{"formula": "LaPdCrO6", "sg": "P-31c", "xc": "r2SCAN", "average spin moment m_s per Cr site including the moments it induces [μ_B]": 1}
{"formula": "K6CdO4", "sg": "P6_3mc", "xc": "r2SCAN", "remark": "signs depend on the cell's orientation", "piezoelectric strain tensor component d15 [pC/N]": 5.4, "piezoelectric strain tensor component d31 [pC/N]": 2.6, "piezoelectric strain tensor component d33 [pC/N]": -5.8}
{"formula": "Zn2MnPd2O8", "sg": "C2/m", "xc": "r2SCAN", "magnitude of C_Q(Mn) [MHz]": 16.3, "highest-frequency Mn NQR line [MHz]": 4.88}
{"formula": "Na5MnO4", "sg": "Pmn2_1", "case": "(010)-oriented surface, top layer 2 Na, then Na", "xc": "r²SCAN+U", "outward relaxation of surface Na atoms relative to the slab center [angstrom]": -0.09}
{"formula": "CuInTiS3", "sg": "Cmcm", "xc": "r2SCAN", "interband contribution to ε_2 at 0.5 eV": 7.4, "interband contribution to ε_2 at 0.75 eV": 13, "interband contribution to ε_2 at 1 eV": 12, "interband contribution to ε_2 at 1.25 eV": 13, "interband contribution to ε_2 at 1.5 eV": 16, "interband contribution to ε_2 at 2 eV": 16}
{"formula": "Ta2WCu", "sg": "P4/mmm", "xc": "r2SCAN", "cell volume per atom [Å³ per atom]": 15.9}
{"formula": "LaPtAuSi2", "sg": "P4/nmm", "case": "(100)-oriented surface, t_film = 12.9 Å", "xc": "HSE06", "theoretical band-gap energy [eV]": 0.00}
{"formula": "amorphous Ga12Ge22S19.7Se38.3Si8", "xc": "a learned potential", "density [g/cm³]": 3.917, "atomic number density [atoms/nm³]": 37.363, "average number of nearest neighbors per atom": 2.932}
{"formula": "BaRhIn", "sg": "C2/m", "xc": "r2SCAN", "reflectance (λ = 450 nm) [%]": 47, "reflectance (λ = 550 nm) [%]": 51, "reflectance (λ = 633 nm) [%]": 56, "reflectance (λ = 650 nm) [%]": 55}
{"formula": "BaZrN2", "sg": "P4/nmm", "xc": "HSE06", "theoretical band-gap energy [eV]": 2.04, "experiment": "band gap 1.97 eV (polycrystal, optical absorption edge)"}
{"formula": "boron trioxide-I", "xc": "r2SCAN", "magnetic moment [μ_B/atom]": 0.00}
{"formula": "ZnIn2GeN4", "sg": "I-42m", "xc": "r2SCAN", "n (E ⊥ c)": 2.651, "refractive index n_c (E ∥ c)": 2.645}